Simulation summary

| Formula | Symmetry | Case | observed | Method | Remark | Result |
|---|---|---|---|---|---|---|
| collapsed tetragonal Fe$_{2}$CaAs$_{2}$ | - | - | - | revTPSS | - | density of states within about 0.2 eV of the Fermi energy 0.472 states/eV per atom |
| Mn$_{5}$O$_{8}$ | R-3 | - | Mn5O8 (C2/m): volume = 10.42 Å³/atom (diffraction) | r2SCAN+U | - | volume 10.7 Å^3/atom |
| rock-salt CaS | Fm-3m | +1.2% uniaxial strain along [001] | - | WC | - | direction-averaged hole mass m$_{h}$ (harmonic mean) 0.476 m₀ |
| ZnCuLuS$_{3}$ | R3m | - | - | r²SCAN | - | net magnetic moment μ 0.00 μB per atom |
| HfSe$_{2}$ | P-3m1 | selenium-site nitrogen, biaxial ε$_{∥}$ = -0.5% on (0001), 25% N | - | GGA-PBE | - | theoretical ε(lowest unoccupied) − ε(highest occupied) 0.000 eV |
| calcite LuBO$_{3}$ | R-3c | - | - | GGA-PBEsol | - | E$_{form}$ -3.14 eV per atom |
| Al$_{4}$PAs$_{3}$ | Pmm2 | (001) in-plane biaxial strain of +2% | - | GGA-PBE | - | theoretical band gap E$_{g}$ 1.33 eV |
| ReLaN$_{2}$ | P4/mmm | - | - | r2SCAN+rVV10 | - | volumetric mass density 10.44 g cm⁻³; formation energy with respect to competing phases -35 meV/atom; energy of cohesion 6.58 eV per atom; electronic density of states at the Fermi level N(E$_{F}$) 0.32 per eV per atom |
| Ge$_{2}$SiH | P-1 | - | - | r2SCAN+rVV10 | - | largest principal effective mass of holes 46.71 m₀; splitting between the top two valence bands at the VBM 0.01 eV; smallest vertical gap to the next band up among states near the conduction band edge 0.02 eV; closest approach in energy of the top valence band to the next lower band around the VBM 0.00 eV; energy of the lowest opposite-spin conduction state above the conduction band minimum 0.00 eV; abs(E$_{v}$↑ − E$_{v}$↓) 0.00 eV |
| face-centered cubic Ti | - | - | Ti (P63/mmc): volume = 17.66 Å³/atom (diffraction) | DFT-LDA | - | volume 16.0 Å^3/atom |
| CrTiGe | I4/mmm | - | - | r²SCAN | - | incompressibility 122 GPa |
| V$_{2}$Ni$_{5}$O$_{10}$F$_{2}$ | P-1 | - | - | r2SCAN+rVV10 | - | maximum on-site magnetic moment 1.60 μ_B; saturation magnetization 0.00 T; magnetic energy difference ΔE = E$_{other}$ − E$_{FM}$ (lowest-energy other order) -35.3 meV per magnetic atom |
| HgCl$_{2}$ | P-3m1 | - | HgCl2 (HgCl2 type, Pnma): formation enthalpy = -55 kcal/mol (298 K) | HSE06+D3 | - | E$_{form}$ -0.75 eV per atom |
| Ni3Si | Pm-3m | -1.6% uniaxial strain along [111] | - | GGA-PBEsol | doubtful | density of states within about 0.2 eV of the Fermi energy 0.454 states/eV per atom |
| BaSi$_{2}$As$_{2}$Te$_{2}$ | Cccm | - | - | HSE | - | theoretical band gap E$_{g}$ 0.97 eV |
| La$_{4}$O$_{4}$Se$_{3}$ | Amm2 | - | band gap = 1.89 eV (diffuse reflectance), density = 6.19 g/cm³ (single crystal, directly measured density) | HSE | - | theoretical lowest direct bandgap 2.27 eV; volumetric mass density 6.14 g cm⁻³; formation energy with respect to competing phases -34 meV/atom |
| BiPb$_{2}$O$_{2}$ | P2$_{1}$/c | - | - | rev-vdW-DF2 | - | net magnetic moment μ 0.00 μB per atom |
| ZrHf$_{3}$S$_{8}$ | C2/m | -0.8% uniaxial strain parallel to [001] | - | GGA-PBE | - | theoretical band gap E$_{g}$ 0.79 eV |
| hexagonal TiBaSe$_{3}$ | - | - | - | r²SCAN | - | volume 26.3 Å^3/atom |
| GaAuGd | Pnma | - | - | r²SCAN | - | volumetric mass density 11.17 g cm⁻³; energy of cohesion 4.28 eV per atom; electronic density of states at the Fermi level N(E$_{F}$) 0.47 per eV per atom |
| RbCdCO$_{3}$F | P-6 | - | - | r²SCAN | - | E$_{form}$ -1.93 eV per atom |
| NiPaGe | Pnma | - | - | r²SCAN | - | volumetric mass density 11.28 g cm⁻³; formation energy with respect to competing phases 22 meV/atom; energy of cohesion 5.58 eV per atom; electronic density of states at the Fermi level N(E$_{F}$) 0.54 per eV per atom |
| AlOBr | Pmmn | - | - | r2SCAN+rVV10 | - | volumetric mass density 4.15 g cm⁻³; formation energy with respect to competing phases 50 meV/atom; energy of cohesion 5.07 eV per atom |
| La2CrO5 | Pnma | - | - | r2SCAN+U | - | volume 15.1 Å^3/atom |